Q: What does r2SCAN give for Sc4AlC2S [P-6m2]?
A: The shear modulus is 73.6 GPa, the Young's modulus is 180 GPa, the Poisson ratio is 0.22, the density is 3.28 g/cm³, the hydrostatic bulk modulus is 107 GPa and the universal anisotropy index is 0.17.

Q: What does r2SCAN+U give for fayalite (iron orthosilicate)?
A: The shear modulus is 45.9 GPa, the Young's modulus is 124 GPa, the Poisson ratio is 0.35, the density is 4.37 g/cm³, the hydrostatic bulk modulus is 135 GPa and the universal anisotropy index is 0.99.
When it is measured, the shear modulus is 50 GPa (fayalite), the Young's modulus is 141 GPa (296 K, from the bulk modulus and Poisson's ratio measured by Chung), the Poisson's ratio is 0.332 (295 K, Voigt-Reuss-Hill average of measured elastic constants), the density is 4.39 g/cm³ (olivine, 298 K) and the bulk modulus is 132 GPa (olivine, single crystal, 300 K, isothermal, K' fixed at 4, to 14.0 GPa, natural sample with minor Mn and Mg, high-pressure X-ray diffraction).

Task: estimate the r2SCAN result for UNi5 [F-43m].
Answer: shear modulus 80 GPa and Young's modulus 211 GPa

Q: What does r2SCAN give for Ni3SnGe [R-3m]?
A: The shear modulus is 60 GPa and the Young's modulus is 157 GPa.

Task: estimate the r2SCAN result for V2W2Re [I4/mmm].
Answer: shear modulus 138 GPa and Young's modulus 356 GPa

Task: estimate the r2SCAN result for ordered TiGa0.75Al0.25 [Pmmm].
Answer: shear modulus 80.8 GPa, Young's modulus 200 GPa, Poisson ratio 0.24, density 5.70 g/cm³, hydrostatic bulk modulus 127 GPa and universal anisotropy index 0.60

Task: estimate the r2SCAN+rVV10 result for Na2TlBi [Fm-3m].
Answer: shear modulus 21 GPa and Young's modulus 50 GPa

Q: What does r2SCAN give for hexagonal zirconium monophosphide [P63/mmc]?
A: The shear modulus is 86 GPa and the Young's modulus is 214 GPa.